Calculated properties

Ti2GeC MAX phase (P6_3/mmc, No. 194) by r2SCANh -> elastic stiffness c33 314 GPa, elastic stiffness c44 133 GPa, elastic stiffness c66 113 GPa
AlB2-type chromium diboride by vdW-DF-cx -> elastic stiffness c33 442 GPa, elastic stiffness c44 159 GPa, elastic stiffness c66 236 GPa; vs observed: C33 343.3 GPa (single crystal, 300 K, rectangular parallelepiped resonance), C44 143.1 GPa (single crystal, 300 K, rectangular parallelepiped resonance), C66 233.2 GPa (single crystal, 300 K, rectangular parallelepiped resonance)